Calculated properties

LaOsC2 in Amm2; r2SCAN; E_f -0.16 eV atom⁻¹
NaAg2AlF6 in Fm-3m, no. 225; r2SCAN; mass per unit volume 5.12 g/cm³; E_coh 4.19 eV atom⁻¹
MoTcB2C in P63mc; r2SCAN; mass per unit volume 7.91 g/cm³; formation energy with respect to competing phases 113 meV/atom; E_coh 6.64 eV atom⁻¹; DOS(EF) 0.37 per eV per atom
TlGaS2 in P3m1, no. 156; PET-MAD-S 1.6+D3(BJ) (machine-learned potential); average volume per atom 24.2 Å3/atom
KZn4TlSb4 in I222, no. 23; r2SCAN; average volume per atom 29.1 Å3/atom
CdFeBr4 in C2/m, no. 12, sheet, 1 monolayer; rVV10; energy of cleavage 0.27 J/m^2
Na5Ag2Cl7 in R-3m, no. 166; r²SCAN+rVV10; average volume per atom 21.4 Å3/atom
YPt2Ga in P6_3/mmc, no. 194; PBE; mass per unit volume 11.97 g/cm³; formation energy with respect to competing phases -8 meV/atom; E_coh 5.52 eV atom⁻¹; DOS(EF) 0.51 per eV per atom
3C-SiC, pressure: 15 GPa; GFN1-xTB (tight binding); average volume per atom 10.6 Å3/atom; vs observed: SiC (F-43m) at ambient pressure: volume 10.35 Å³/atom (diffraction)
CdPb2S2Se in I4/mmm, no. 139, with the lattice vectors of MgPb2S2Se; r2SCAN; calculated smallest valence-to-conduction band gap at the same k-point 1.202 eV
CoCl2, sheet, two monolayers stacked with a 180° twist, chlorine above deeper-lying chlorine; PBEsol; ionization energy 5.74 eV
Tl3NbO4 in P-3, no. 147; r²SCAN+rVV10; average volume per atom 21.7 Å3/atom
ZnTe in F-43m, no. 216, +1% equibiaxial strain in (111); PBEsol on HSE06 bands with spin–orbit coupling; one-third of the trace of the electron mobility tensor at 300 K 1386 cm²/(V s); mean electron mobility in the plane of strain at 300 K 1397 cm²/(V s); electron mobility μe normal to the strain plane at 300 K 1364 cm²/(V s); hole mobility μh at 300 K (averaged over directions) 196.6 cm²/(V s); average hole drift mobility in the plane of strain at 300 K 137.0 cm²/(V s); hole mobility perpendicular to the strained plane at 300 K 315.7 cm²/(V s); vs observed: ZnTe (F-43m): hole mobility 0.01 m²/(V s) (300 K, p-type); unstrained ZnTe (F-43m): electron mobility 340 cm²/(V s) (298 K)
AlB2-type ScB2 in P6/mmm, no. 191, shear strain of +3% between the [11-20] and [0001] directions; PBEsol; calculated electronic band gap 0.00 eV; vs observed: unstrained ScB2 (P6/mmm): band gap 0 eV (a metal, no gap)
BeZnSe2 in R3m, no. 160, +1.5% equibiaxial strain in (0001); PBE0@PBE; calculated electronic band gap 4.08 eV
Ti2CAs in R-3m; r2SCAN; bulk elastic modulus 177 GPa